LiReNiAl3 (P4mm, no. 99); r2SCAN+rVV10; V/N: 13.4 Å3/atom
K2Ag4Cr3O12 (P1, no. 1); PBEsol; net spin moment: 0.00 μB per atom
Zr4N5 (I4/m, no. 87); r2SCAN; V/N: 13.1 Å3/atom
RaLu2O4 (Cmcm, no. 63); HSE06; calculated smallest valence-to-conduction band separation at the same k-point: 4.47 eV; calculated density: 9.75 g/cm³
Ti4CuInC2 (P-6m2, no. 187); PBEsol; formation energy: -0.58 eV/atom
CsSn2BS6 (P1, no. 1); r2SCAN; formation energy: -0.69 eV/atom
SrPtB (P-6m2); PBEsol; V/N: 18.6 Å3/atom
LiAlO2 (I41/amd); r2SCAN; V/N: 7.8 Å3/atom; vs observed: LiAlO2 (P41212): volume = 10.43 Å³/atom (345 K, diffraction)
Mn3Fe3O8 (R-3m, no. 166), double counting: fixed, kelvin: 600; PBEsol+DMFT at 600 K with a fixed double counting, paramagnetic; gap in the paramagnetic DMFT spectral function: 0.0 eV; largest PM-state long-lived site magnetic moment along one axis calculated with DMFT: 4.3 μ_B; largest instantaneous local magnetic moment along one axis from DMFT: 4.38 μ_B
Mg3Si6P8 (P4332); r2SCAN+rVV10; energy relative to the most stable decomposition products: 9 meV atom⁻¹
Li2CuAs (P63/mmc, no. 194); PET-OMAD-S (machine-learned potential); frequency of the lowest Γ-point optical mode (negative values denote imaginary frequencies): -76.90 1/cm
RbBaP (F-43m, no. 216); HSE06; calculated smallest valence-to-conduction band separation at the same k-point: 1.86 eV
K3Ti4F18 (R3, no. 146); r2SCAN (remark: the magnetic order is undecided); maximum local moment m_max: 0.19 μ_B; magnetisation μ0M: 0.03 T; abs(P(EF)): 100 %
TlPb2Se2Cl (I4/mmm, no. 139); r2SCAN; V/N: 30.9 Å3/atom
Ga2TeS2 (I41md, no. 109); HSE06; calculated band gap Eg: 3.02 eV
KTiS2 (P-3m1, no. 164); r2SCAN; frequency of the lowest Γ-point optical mode (negative values denote imaginary frequencies): 111.7 1/cm
NbSi (Cmcm, no. 63); r2SCAN; calculated density: 6.55 g/cm³; E_coh: 6.16 eV/atom; electronic DOS g(EF): 0.512 per eV per atom
TiGeO3 (R-3, no. 148); r2SCAN+rVV10; net spin moment: 0.00 μB per atom
stishovite (SiO2) (P42/mnm), +1% uniaxial strain along [100]; RPBE+D3; E_strained − E_unstrained: 0.651 meV atom⁻¹; uniaxial stress (tension positive): 2.923 GPa
K2CuSb (Cmcm, no. 63); HSE06; calculated band gap Eg: 1.75 eV
ordered In0.75Ga0.25Se (Pm, no. 6), 2D form, layer count 2; PET-OMat-S+D3(BJ) (machine-learned potential); cleavage energy Ecl: 0.32 J m-2
K3Lu(O2)3 (Cm); HSE06; calculated smallest valence-to-conduction band separation at the same k-point: 4.59 eV; calculated density: 3.66 g/cm³
Co7Ni (Im-3m, no. 229); PBE; V/N: 11.1 Å3/atom
CaFe2Cl6 (P-31m, no. 162); r2SCAN; calculated smallest valence-to-conduction band separation at the same k-point: 0.91 eV